DFT results

double perovskite Sr₂YBiO₆, T = 600 K by DFT (r2SCAN) -> lattice thermal conductivity within one 100 nm grain (a) 1.6 W/(m K), lattice thermal conductivity within one 100 nm grain (b) 1.6 W/(m K), lattice thermal conductivity within one 100 nm grain (c) 1.6 W/(m K)
Gd0.125Y0.875VO4 (space group I41/amd), random alloy by DFT (r2SCAN) -> mixing energy 0.3 meV/atom, interaction parameter 0.016 eV per shared site, density 4.40 g/cm³, volume above Vegard's law 0.0 %
trigonal KDyMgCl₆ (space group #163) by r2SCAN+rVV10 -> hole mass (in the ab plane) 13 m_e, hole mass (along c) 3.8 m_e
rhombohedral Ca₃Nb₄O₁₂F₂ (space group #166) by DFT (r2SCAN) -> energy above hull 39 meV/atom, cohesive energy 6.48 eV/atom, density 4.23 g/cm³
triclinic La₂MnCrO₆ (space group #2) by r2SCAN+U -> mean Bader charge (La) 2.15 e, mean Bader charge (Mn) 1.82 e, mean Bader charge (Cr) 1.85 e, mean Bader charge (O) -1.33 e
rhombohedral HfSe₂ (space group #166), +3% equibiaxial strain in (0001), other strain components zero by DFT (LDA) -> energy relative to the unstrained cell 18.15 meV/atom, mean in-plane stress, positive in tension 3.839 GPa
Mg4Ru (space group I4/m) by DFT (r2SCAN) -> reflectance (450 nm) 61 %, reflectance (550 nm) 47 %, reflectance (633 nm) 46 %, reflectance (650 nm) 46 %
NbSe2Br2 (space group C2/m) by r2SCAN+rVV10 -> volume 25.7 Å³ per atom [measured: volume = 25.58 Å³/atom (293 K, diffraction)]
monoclinic BaBi₂SnS₆ (space group #11) by DFT (r2SCAN) -> net moment 0.00 μB per atom
monoclinic Ca₂CN₂Cl₂ (space group #12) by DFT-PBEsol -> volume 17.8 Å³ per atom
orthorhombic K₂SnCl₄·H₂O (space group #62) by DFT (r2SCAN) -> field gradient Vzz (K) -1.31 ×10²¹ V/m², field gradient's asymmetry (K) 0.45, quadrupole coupling size (K) 1.91 MHz, highest NQR line (K) 0.988 MHz, field gradient Vzz (Sn) -13.0 ×10²¹ V/m², field gradient's asymmetry (Sn) 0.04
Ge₀.₀₉Sb₀.₁₅Te₀.₅₆S₀.₂ glass by r2SCAN+rVV10 (remark: a learned potential made the glass; this method failed its lab check; its conductivities tend to be low) -> Allen-Feldman thermal conductivity (100 K) 0.124 W/(m K), Allen-Feldman thermal conductivity (150 K) 0.129 W/(m K), Allen-Feldman thermal conductivity (200 K) 0.131 W/(m K), Allen-Feldman thermal conductivity (250 K) 0.132 W/(m K), Allen-Feldman thermal conductivity (400 K) 0.133 W/(m K), Allen-Feldman thermal conductivity (500 K) 0.133 W/(m K)
CsCl-type MgAu by PBEsol + SOC -> superconducting gap 0.033 meV, London penetration depth 27 nm, coherence length 5900 nm, Sommerfeld coefficient with phonon enhancement 1.9 mJ/(K² mol of formula units), states of both spins at Fermi level 0.28 per eV per atom, plasma energy 8.6 eV
C6H9N3S2 (space group P21) by DFT (LDA) (remark: doubtful) -> mean electron mass 2.74 electron masses
monoclinic MgFe₂Br₈ (space group #12) by r2SCAN+U+rVV10 -> hole mass (along b) 2.1 m_e, hole mass (at 3° from the normal to the ab plane) 5.7 m_e, hole mass (at 3° from a) 19 m_e
Hg2ZnS3 (space group Cmc21) by DFT (r2SCAN) -> elastic constant (C44) 17.0 GPa, elastic constant (C55) 16.6 GPa, elastic constant (C66) 18.9 GPa
FrYPo2 (space group P63/mmc) by r2SCAN + SOC -> valence spin splitting 0.00 meV, valence spin splitting coefficient α 0.00 eV Å, conduction spin splitting 0.00 meV, conduction spin splitting coefficient α 0.00 eV Å
Pt9Ga2Sn (space group P4/mmm) by DFT (r2SCAN) -> absorption of a small sphere in water (400 to 700 nm) 9.3 μm²/μm³, absorption of a small sphere in water (700 to 1350 nm) 2.2 μm²/μm³
monoclinic In₅Bi₂ (space group #12) by r2SCAN+rVV10 -> states at the Fermi level per eV per atom of its element (In 5s) 0.14, states at the Fermi level per eV per atom of its element (In 5p) 0.30, states at the Fermi level per eV per atom of its element (Bi 6s) 0.049, states at the Fermi level per eV per atom of its element (Bi 6p) 0.54
orthorhombic Ba₂IrCu (space group #38) by DFT-PBEsol -> lowest optical phonon at the zone centre (negative if imaginary) 48.59 cm⁻¹
BiAlTaO6 (space group P312) by DFT (r2SCAN) -> interband ε2 (3 eV) 2.6, interband ε2 (5 eV) 1.5
rhombohedral Cs₂NaIrF₆ (space group #166) by DFT (r2SCAN) -> field gradient's asymmetry (Na) 0.00
amorphous Ge35Sb21Se44 by r2SCAN+rVV10 (remark: a learned potential made the glass) -> density 5.005 g/cm³, Young's modulus 27.501 GPa, mean coordination 2.963, mean bond length 2.554 Å, formation energy -0.081 eV/atom
monoclinic Ag₃NpSe₄ (space group #12), 237Np nuclear gamma resonance (NGR) spectrum by DFT (r2SCAN) -> isomer shift against NpAl2 (Np) 2 mm/s
orthorhombic WPd₆Pt (space group #38) by DFT (r2SCAN) -> plasma frequency 3.07 eV, rms Fermi velocity 2.83 ×10⁵ m/s, resistivity times mean free path 17.4 ×10⁻¹⁶ Ω m², lowest plasma frequency 2.42 eV, highest plasma frequency 3.70 eV, resistivity times mean free path along best axis 12.5 ×10⁻¹⁶ Ω m²
monoclinic Ag₃SbSe₂S₂ (space group #5) by r2SCAN+rVV10 -> density 5.69 g/cm³, energy above competing phases 44 meV/atom, cohesive energy 3.11 eV/atom
L12 TiAl₃ (space group #221) by EAM (force field) -> volume 17.0 Å³ per atom
BaCuO2(O2) (space group P-1) by DFT (r2SCAN) -> elastic constant (C44) 22.8 GPa, elastic constant (C55) 20.5 GPa, elastic constant (C66) 28.6 GPa, elastic constant (C14) 1.9 GPa, elastic constant (C15) -1.0 GPa, elastic constant (C16) 11.1 GPa
tetragonal Rb₂TiCl₅ (space group #123) by DFT (r2SCAN) -> volume 31.0 Å³ per atom
HfFeNiSi2 (space group I-4m2) by MACE-MPA-0 (machine-learned potential) -> elastic constant C44 84.32 GPa, Poisson's ratio (Hill average) 0.304, longitudinal speed of sound in a polycrystal 5.712 km/s, transverse speed of sound in a polycrystal 3.028 km/s, elastic Debye temperature 421.5 K
AgCu2AuSn2 (space group I4mm), +1.8% shear strain between [110] and [001] by DFT (r2SCAN) -> lowest optical phonon at the zone centre (negative if imaginary) 44.92 cm⁻¹
rhombohedral Mg₃Sc₂Al₈Te₈S₁₀ (space group #166) by DD-r2SCANH with spin-orbit coupling -> theoretical band gap 3.16 eV